* lithium hexahydroxoplatinate(IV) (Li2Pt(OH)6) [P-3, #147]: DFT-HSE06 ion-clamped dielectric constant 3.28, refractive index 1.81, refractive index anisotropy (Δn) 0.083, below-gap reflectance 0.083, optical polarizability 11.2 Å³ per formula unit
* rhombohedral cesium lead fluoride: DFT-HSE06 ion-clamped dielectric constant 2.68, refractive index 1.64, refractive index anisotropy (Δn) 0.005, below-gap reflectance 0.058, optical polarizability 9.45 Å³ per formula unit; vs measured: CsPbF3 (Pm-3m): refractive index = 1.599 (powder, at 589 nm, grain immersion)
* K2Fe(SO4)2·2H2O [P-1]: r²SCAN+U and HSE06 ion-clamped dielectric constant 2.36, ε_ion 3.73, refractive index 1.54, refractive index anisotropy (Δn) 0.050, below-gap reflectance 0.045, optical polarizability 16.5 Å³ per formula unit
* Zn2(O2)(SeO4)2 [P21/c]: r²SCAN and HSE06 ion-clamped dielectric constant 2.58, refractive index 1.61, refractive index anisotropy (Δn) 0.025, below-gap reflectance 0.054, optical polarizability 16.8 Å³ per formula unit, highest polar LO phonon frequency 990 cm-1
* Gd3FeO6 [Cmc21, #36]: DFT-HSE06 ion-clamped dielectric constant 4.08, refractive index 2.02, refractive index anisotropy (Δn) 0.047, below-gap reflectance 0.114, optical polarizability 16.8 Å³ per formula unit
* GeSb4S7 [P-3m1]: r²SCAN and r²SCAN+rVV10 (remark: has imaginary modes) ion-clamped dielectric constant 17.2, refractive index 4.15, refractive index anisotropy (Δn) 1.296, below-gap reflectance 0.374, optical polarizability 57.0 Å³ per formula unit, highest polar LO phonon frequency 282 cm-1
* BiRuS [P21/c]: DFT-HSE06 ion-clamped dielectric constant 20.8, refractive index 4.56, refractive index anisotropy (Δn) 0.198, below-gap reflectance 0.410, optical polarizability 12.3 Å³ per formula unit
* KLi2BO3 [Pnma]: DFT-HSE06 ion-clamped dielectric constant 2.36, refractive index 1.54, refractive index anisotropy (Δn) 0.043, below-gap reflectance 0.045, optical polarizability 6.06 Å³ per formula unit
* Ca2MgMoN4 [Pmn21, #31]: DFT-HSE06 ion-clamped dielectric constant 4.71, refractive index 2.17, refractive index anisotropy (Δn) 0.072, below-gap reflectance 0.136, optical polarizability 16.2 Å³ per formula unit
* CoPdF6 [R-3, #148]: DFT-HSE06 ion-clamped dielectric constant 3.91, refractive index 1.98, refractive index anisotropy (Δn) 0.100, below-gap reflectance 0.108, optical polarizability 11.4 Å³ per formula unit
* HfZrGe2O8 [I-4m2, #119]: DFT-HSE06 ion-clamped dielectric constant 3.86, refractive index 1.96, refractive index anisotropy (Δn) 0.097, below-gap reflectance 0.106, optical polarizability 16.3 Å³ per formula unit
* NaVO2F2 [P21, #4]: DFT-r2SCAN ion-clamped dielectric constant 3.19, ε_ion 8.79, refractive index 1.79, refractive index anisotropy (Δn) 0.524, below-gap reflectance 0.079, optical polarizability 7.64 Å³ per formula unit
* KLaGeS4 [P21, #4]: r²SCAN and r²SCAN+rVV10 ion-clamped dielectric constant 4.54, ε_ion 5.82, refractive index 2.13, refractive index anisotropy (Δn) 0.272, below-gap reflectance 0.131, optical polarizability 23.7 Å³ per formula unit
* CaBi2PdO6 [R3, #146]: DFT-r2SCAN ion-clamped dielectric constant 6.76, ε_ion 34.0, refractive index 2.60, refractive index anisotropy (Δn) 0.100, below-gap reflectance 0.197, optical polarizability 22.1 Å³ per formula unit
* Mg4B6O12S [I-43m, #217]: DFT-HSE06 ion-clamped dielectric constant 2.80, refractive index 1.67, refractive index anisotropy (Δn) 0.000, below-gap reflectance 0.063, optical polarizability 20.3 Å³ per formula unit
* Sr2CoMoO6 [P-1]: DFT-HSE06 ion-clamped dielectric constant 4.89, refractive index 2.21, refractive index anisotropy (Δn) 0.008, below-gap reflectance 0.142, optical polarizability 16.7 Å³ per formula unit
* bismuth indate (BiInO3) [Pna21, #33]: DFT-HSE06 ion-clamped dielectric constant 5.05, frequency of the lowest-lying optic mode at the zone centre 35 cm-1, highest zone-centre vibrational frequency including the LO shift 607 cm-1
* Sr3Nd4O9 [Cc, #9]: r²SCAN0 ion-clamped dielectric constant 3.80, frequency of the lowest-lying optic mode at the zone centre 37 cm-1, highest zone-centre vibrational frequency including the LO shift 566 cm-1
* EuHBr [P4/nmm]: r²SCAN and HSE06 ion-clamped dielectric constant 4.28, ε_ion 5.18, refractive index 2.07, refractive index anisotropy (Δn) 0.018, below-gap reflectance 0.121, optical polarizability 7.76 Å³ per formula unit
* PtCrSbO6 [P42nm]: r²SCAN+U and PBEsol+U ion-clamped dielectric constant 6.71, ε_ion 4.75, refractive index 2.59, refractive index anisotropy (Δn) 0.233, below-gap reflectance 0.196, optical polarizability 15.3 Å³ per formula unit
* Ba2Ru3O8 [C2/m, #12]: DFT-HSE06 ion-clamped dielectric constant 5.39, refractive index 2.32, refractive index anisotropy (Δn) 0.580, below-gap reflectance 0.158, optical polarizability 27.6 Å³ per formula unit
* Ba2FeF6 [Cmce]: DFT-HSE06 ion-clamped dielectric constant 2.23, refractive index 1.49, refractive index anisotropy (Δn) 0.008, below-gap reflectance 0.039, optical polarizability 11.3 Å³ per formula unit
* YPS [Pnma, #62]: DFT-r2SCAN ion-clamped dielectric constant 10.7, ε_ion 7.26, refractive index 3.27, refractive index anisotropy (Δn) 0.426, below-gap reflectance 0.283, optical polarizability 11.0 Å³ per formula unit
* La2ZnSnO6 [R-3, #148]: DFT-r2SCAN (remark: has imaginary modes) ion-clamped dielectric constant 4.57, refractive index 2.14, refractive index anisotropy (Δn) 0.091, below-gap reflectance 0.132, optical polarizability 16.9 Å³ per formula unit, highest polar LO phonon frequency 654 cm-1
* CuAl5S8 [F-43m, #216]: DFT-HSE06 ion-clamped dielectric constant 5.87, refractive index 2.42, refractive index anisotropy (Δn) 0.000, below-gap reflectance 0.173, optical polarizability 36.5 Å³ per formula unit
* Ca2N2S [C2/c, #15]: r²SCAN and HSE06 ion-clamped dielectric constant 5.33, ε_ion 8.57, refractive index 2.31, refractive index anisotropy (Δn) 0.448, below-gap reflectance 0.156, optical polarizability 12.2 Å³ per formula unit
* Ca2AgSbO6 [P21/m, #11]: DFT-HSE06 ion-clamped dielectric constant 5.36, refractive index 2.32, refractive index anisotropy (Δn) 0.643, below-gap reflectance 0.158, optical polarizability 18.1 Å³ per formula unit
* Sr4GeSe5 [I4]: r²SCAN and r²SCAN+rVV10 ion-clamped dielectric constant 5.78, refractive index 2.40, refractive index anisotropy (Δn) 0.104, below-gap reflectance 0.170, optical polarizability 42.9 Å³ per formula unit, highest polar LO phonon frequency 220 cm-1
* Ag(C8H6ON4S)(PF6) [Cm]: DFT-HSE06 ion-clamped dielectric constant 2.86, refractive index 1.69, refractive index anisotropy (Δn) 0.159, below-gap reflectance 0.066, optical polarizability 26.9 Å³ per formula unit
* lanthanum gallium garnet (La3Ga5O12) [Ia-3d, #230]: DFT-r2SCAN ion-clamped dielectric constant 3.99, ε_ion 9.55, refractive index 2.00, refractive index anisotropy (Δn) 0.000, below-gap reflectance 0.111, optical polarizability 30.2 Å³ per formula unit
* cobalt chromate (CoCrO4) [Cmcm, #63]: r²SCAN+U and HSE06 ion-clamped dielectric constant 4.60, ε_ion 3.79, refractive index 2.15, refractive index anisotropy (Δn) 0.206, below-gap reflectance 0.133, optical polarizability 9.29 Å³ per formula unit
* Ga2AsS4 [P4/nnc, #126]: DFT-r2SCAN (remark: has imaginary modes) ion-clamped dielectric constant 7.08, refractive index 2.66, refractive index anisotropy (Δn) 0.235, below-gap reflectance 0.206, optical polarizability 25.2 Å³ per formula unit, highest polar LO phonon frequency 398 cm-1